{"compound": "BaAuIn2Ge", "space_group": "I4mm", "method": "SevenNet-0 (machine-learned potential)", "G_H [GPa]": 8.18, "E_Hill [GPa]": 22.94, "C11 [GPa]": 47.05, "C12 [GPa]": 32.21, "C13 [GPa]": 34.33, "C33 [GPa]": 54.45}
{"compound": "LaSc₂O₄", "space_group": "Cmcm", "method": "HSE06", "formation energy [eV atom⁻¹]": -3.44}
{"compound": "NaYbS₂", "space_group": "R3̄m", "method": "rVV10", "cell parameter a [Å]": 3.964, "lattice parameter c [Å]": 19.681, "experiment": "a = 3.901, c = 19.736 Å (diffraction)"}
{"compound": "hexagonal La₂O₃", "system": "defect pair of N replacing O and H at an interstitial site (N_O–Hᵢ)", "method": "HSE06", "remark": "the host may rearrange around N_O–H_i(+6); N_O–H_i(+6) may not be converged; the host may rearrange around N_O(+7); N_O(+7) may not be converged", "binding energy for Fermi level at the host's own trapped hole's level (> 0 is attractive) [eV]": -1.09}